Simulation summary

r2SCAN+U run on SrCrSi4O10 (P4/ncc) finished: theoretical bandgap = 3.23 eV
r2SCAN with spin–orbit coupling run on aramayoite (Ag3BiSb2S6) finished: r2SCAN band gap with spin-orbit coupling = 1.10 eV
r2SCAN meta-GGA run on DyNiSn (Pnma), 119Sn Mössbauer spectrum finished: isomer shift at Sn nuclei (CaSnO3 or SnO2 standard) = 1.65 mm/s, QS(Sn) = -0.84 mm/s, EFG V_zz (Sn) = 10.1 ×10²¹ V/m², electric field gradient asymmetry η at the tin nucleus = 0.09
HSE06 with spin–orbit coupling run on LaTiGe3 (P63/mmc), conduction electrons finished: maximum PF/τ at 300 K = 2.3 ×10¹⁰ W/(m K² s), maximum PF/τ at 600 K = 5.2 ×10¹⁰ W/(m K² s), maximum PF/τ at 900 K = 7.5 ×10¹⁰ W/(m K² s)
HSE06 hybrid DFT run on Cs2EuAt4 (I4/mmm) finished: theoretical minimum direct band gap = 2.99 eV
r2SCAN+rVV10 with HSE06 band edges run on molybdenite (molybdenum disulfide) (P63/mmc), point defect P_i finished: (0/-1) CTL above the VBM = 0.09 eV
r2SCAN meta-GGA run on MoRh2Cu (I4/mmm) finished: EFG V_zz (Mo) = -0.35 ×10²¹ V/m², electric field gradient asymmetry η at the molybdenum nucleus = 0.00, absolute value of the nuclear quadrupole coupling constant of molybdenum = 0.188 MHz, highest Mo NQR frequency = 0.056 MHz, EFG V_zz (Rh) = 0.95 ×10²¹ V/m², electric field gradient asymmetry η at the rhodium nucleus = 0.00
r2SCAN+rVV10 run on AgBiSnSe4 (Imma) finished: real dielectric function ε_1(633 nm) = 12, optical dielectric constant (imaginary part, 633 nm) = 2.6
r2SCAN meta-GGA run on CaScAu2 (P4/mmm) finished: shortest Ca–Au bond length = 3.01 Å, shortest Sc–Au bond length = 3.01 Å
r2SCAN+U run on Cs2TlUCl6 (Pmmn) finished: size of the spin moment per uranium atom with spin-orbit interaction included = 2.59 μ_B, total spin moment (SOC included) = 2.90 μB per formula unit
r2SCAN+rVV10 with HSE06 band edges run on PbIBr (Pnma), Tl on Pb's site finished: free-to-bound emission linewidth at 300 K (electron capture in charge state 0) = 0.48 eV
PET-OMat-S (machine-learned potential) run on IrPd (P4/mmm) finished: minimum optical phonon frequency ω_min at the Γ point (imaginary modes negative) = 153.8 cm⁻¹
rev-vdW-DF2 run on NbAs2 (niobium diarsenide) (C2/m) (remark: without LO-TO splitting) finished: top zone-centre optical mode = 281 cm⁻¹ [expt.: highest zone-centre phonon 300 cm⁻¹ (monoclinic, single crystal, 10 K, polarized Raman scattering)]
MACE-MPA-0+D3(BJ) (machine-learned potential) run on LiH3NCl (P21) finished: arithmetic mean of the Voigt and Reuss shear moduli = 7.03 GPa, aggregate Young's modulus Y (VRH) = 18.87 GPa, Hill-averaged Poisson ratio = 0.342, aggregate compressional wave velocity V_P = 4.578 km s⁻¹, polycrystalline transverse sound velocity = 2.245 km s⁻¹, Debye temperature derived from elastic moduli = 329.8 K
PBEsol+SOC run on Sc3Co2Pd (P4/mmm) finished: magnetic moment per atom = 0.14 μB/atom
r2SCAN meta-GGA run on ZnZrF6 (Fm-3m) (remark: has imaginary modes; without LO-TO splitting) finished: top zone-centre optical mode = 663 cm⁻¹
r2SCAN meta-GGA run on ordered AlSb0.6As0.4 (Cm) finished: minimum optical phonon frequency ω_min at the Γ point (imaginary modes negative) = 64.16 cm⁻¹
r2SCAN meta-GGA run on PdZnIn4 (P4/mmm) finished: E_f = -0.26 eV/atom
r2SCAN meta-GGA run on Mn2Pt4Zn3 (C2/m) finished: per-atom electron population of the occupied Mn(3d) states = 5.5, manganese 3d band centre (filled states only, Fermi level at zero) = -3.29 eV, per-atom electron population of the occupied Pt(5d) states = 9.2, platinum 5d band centre (filled states only, Fermi level at zero) = -3.53 eV, per-atom electron population of the occupied Zn(3d) states = 10, zinc 3d band centre (filled states only, Fermi level at zero) = -7.52 eV
r2SCAN+rVV10 run on cubic NaBr(100) grown on tetragonal CdSnAs2(100) finished: work of separation W_sep = 0.200 J/m^2, minimum atom–atom distance between film and substrate = 2.90 Å, interfacial dipole energy = -0.128 eV
r2SCAN meta-GGA run on Y3BiO7 (P-1) finished: energy above the hull (EAH) = 0.0 meV per atom, atomization energy per atom = 6.14 eV/atom, density = 6.41 g/cm^3, energy of formation including the spin-orbit interaction = -2.955 eV/atom
r2SCAN meta-GGA run on RbMnHfS3 (Cmcm) finished: theoretical band gap in the semiconducting spin channel = 1.20 eV
PET-MAD-S 1.6 (machine-learned potential) run on BeSe (beryllium selenide) (P42/mnm), +1% uniaxial deformation along [001] finished: atomic volume = 18.1 Å3/atom
r2SCAN meta-GGA run on ordered Ag3Ga0.25Al0.75 (P4/mmm) finished: unscreened plasma frequency = 7.67 eV, square root of the mean-square Fermi velocity = 11.4 ×10⁵ m/s, ρ·λ = 9.95 ×10⁻¹⁶ Ω m², lowest free-carrier plasma energy = 7.62 eV, maximum Drude plasma frequency = 7.69 eV, ρλ along the most favorable axis = 9.87 ×10⁻¹⁶ Ω m²